Q: What does a Pourbaix diagram (r²SCAN, with tabulated energies of ions and oxides) give for calcium ferrite-type CaAl2O4 (pH: 7)?
A: The driving force to decompose in water at pH 7 and 1.23 V is 0.21 eV per atom and the share of its atoms other than O and H that dissolve or leave as gas at pH 7 and 1.23 V is 33 %.